Computed values

Within optB88-vdW, BiSbSi$_{2}$Se$_{6}$ (R3, rhombohedral) is found to have an exfoliation energy per unit area of 19.9 meV/Å².
Within PBEsol, zinc-blende ZnO (under 2 GPa) is found to have a lattice constant a of 4.539 Å, a D$_{calc}$ of 5.782 g cm⁻³, a nearest-neighbor distance averaged over all atoms of 1.965 Å, a minimum distance from Zn to its nearest neighbors of 1.965 Å, a d$_{max}$ from Zn to its first coordination shell of 1.965 Å and a relative volume change of -1.316 %. In experiments on ZnO (zinc blende, F-43m) at ambient pressure, a = 4.463 Å. In experiments on ZnO (zincite, P63mc) at ambient pressure, the density is 5.66 g/cm³ (293 K).
Rb$_{3}$NiPd$_{2}$F$_{9}$ (P-3m1, trigonal) was studied in r2SCAN+U, where its maximum magnetic moment on an individual atom equals 1.70 Bohr magnetons and its spontaneous magnetization equals 0.00 T.
Within PBE, YbAuSn (P-62m, hexagonal) is found to have a D$_{calc}$ of 11.33 g cm⁻³, a crystal binding energy relative to isolated atoms of 3.35 eV per atom and a D(E$_{F}$) of 0.97 per eV per atom.
InTe (indium monotelluride) (Fm-3m, cubic) was studied in PBEsol+SOC, where its cell volume per atom equals 29 Å^3/atom. Experiment gives it a volume of 29.22 Å³/atom (diffraction).
Within PET-OMAD-S (machine-learned potential), PtAl4 (I4/mmm) is found to have a polycrystalline shear modulus in the Voigt-Reuss-Hill approximation of 41.27 GPa, an E$_{Hill}$ of 108.9 GPa, a single-crystal elastic constant C11 of 143.8 GPa, a single-crystal elastic constant C12 of 79.30 GPa, a single-crystal elastic constant C13 of 70.86 GPa and a single-crystal elastic constant C33 of 179.0 GPa.
Au$_{2}$ReBr$_{6}$ (P-1, triclinic) was studied in r2SCAN+rVV10, where its magnetic moment equals 0.0 μ_B/atom.
LaPtIn (P-62m, hexagonal) was studied in r2SCAN+rVV10, where its cell volume per atom equals 24 Å^3/atom.
Within r2SCAN+rVV10, Lu$_{8}$B$_{18}$O$_{27}$Cl$_{24}$ (R3, rhombohedral) is found to have a magnetic moment of 0.0 μ_B/atom.
Within PBEsol, InAl2N3 (P3m1) (+3% biaxial strain in the (0001) plane) is found to have a lattice constant a of 3.324 Å, a unit cell dimension c of 7.901 Å, a D$_{calc}$ of 4.630 g cm⁻³, a nearest-neighbor distance averaged over all atoms of 1.936 Å, a minimum distance from N to its nearest neighbors of 1.867 Å and a d$_{max}$ from N to its first coordination shell of 2.177 Å.
Fe$_{3}$WN$_{4}$ (Pmn2$_{1}$, orthorhombic) was studied in r2SCAN+rVV10, where its cell volume per atom equals 11 Å^3/atom.
gamma-eucryptite (LiAlSiO4) (Pc) was studied in r2SCAN, where its D$_{calc}$ equals 2.60 g cm⁻³, its decomposition energy (negative if stable) equals 28 meV per atom and its crystal binding energy relative to isolated atoms equals 6.04 eV per atom. Experimentally, LiAlSiO4 (low eucryptite, trigonal) has a density of 2.67 g/cm³ (293 K).
Within PBEsol, cubic boron arsenide (+1.5% equibiaxial strain in (001)) is found to have a D$_{calc}$ of 5.137 g cm⁻³, a nearest-neighbor distance averaged over all atoms of 2.080 Å, a minimum distance from B to its nearest neighbors of 2.080 Å, a d$_{max}$ from B to its first coordination shell of 2.080 Å and a strain perpendicular to the (001) plane of -0.777 %. Experiment gives unstrained BAs (F-43m) a density of 5.22 g/cm³.
Within r2SCAN+rVV10, Li$_{2}$AgB$_{2}$ (R-3m, rhombohedral) is found to have a calculated VBM–CBM gap of 0.0 eV.
GaAl$_{2}$NP$_{2}$ (P3m1, trigonal) (-1.5% equibiaxial strain in (0001)) was studied in r2SCAN, where its strain perpendicular to the (0001) plane equals 0.692 %.
Within PBE+D3(BJ), a sheet of InGaSSe (two layers, parallel, Se over S) is found to have a calculated VBM–CBM gap of 1.2 eV.
Ba$_{2}$CuO$_{2}$I (R-3m, rhombohedral) was studied in HSE06, where its calculated VBM–CBM gap equals 3.8 eV.
Within r2SCAN+U+rVV10, Cs2AgMnCl6 (Fm-3m) is found to have a formation enthalpy of -1.7 eV per atom.
Li3Sr3Zn2P2 (R3m) was studied in r2SCAN, where its D$_{calc}$ equals 3.42 g cm⁻³ and its crystal binding energy relative to isolated atoms equals 2.71 eV per atom.
Ni3ZnC (Pm-3m) was studied in r2SCAN, where its D$_{calc}$ equals 8.10 g cm⁻³, its crystal binding energy relative to isolated atoms equals 4.66 eV per atom and its D(E$_{F}$) equals 0.89 per eV per atom.
An atomically thin sheet of ZrSnSSe$_{3}$ (Cm, monoclinic) (2 layers thick) was studied in LDA, where its cleavage energy equals 0.2 J m⁻².
Within r2SCAN, CuInSn$_{2}$P$_{4}$ (I-4, tetragonal) (temperature: 300) is found to have a four-phonon scattering fraction for heat-carrying modes at 300 K from the Boltzmann transport equation with r2SCAN of 17 % and a phonon mean free path at which the normalized cumulative κ$_{L}$ reaches 0.5 (BTE with r2SCAN, T = 300 K) of 329.0 nm.
Within PBE, PrRh2B2 (Fddd, #70) (spin polarisation off) is found to have a D$_{calc}$ of 8.13 g cm⁻³ and a D(E$_{F}$) of 0.43 per eV per atom.
beta-cristobalite SiO2 (I-42d) (-1.5% biaxial strain in the (110) plane) was studied in optB88-vdW, where its energy difference ΔE with respect to the unstrained lattice equals 1.794 meV per atom and its average in-plane stress (σ$_{xx}$ + σ$_{yy}$)/2 (tensile > 0) equals -1.316 GPa.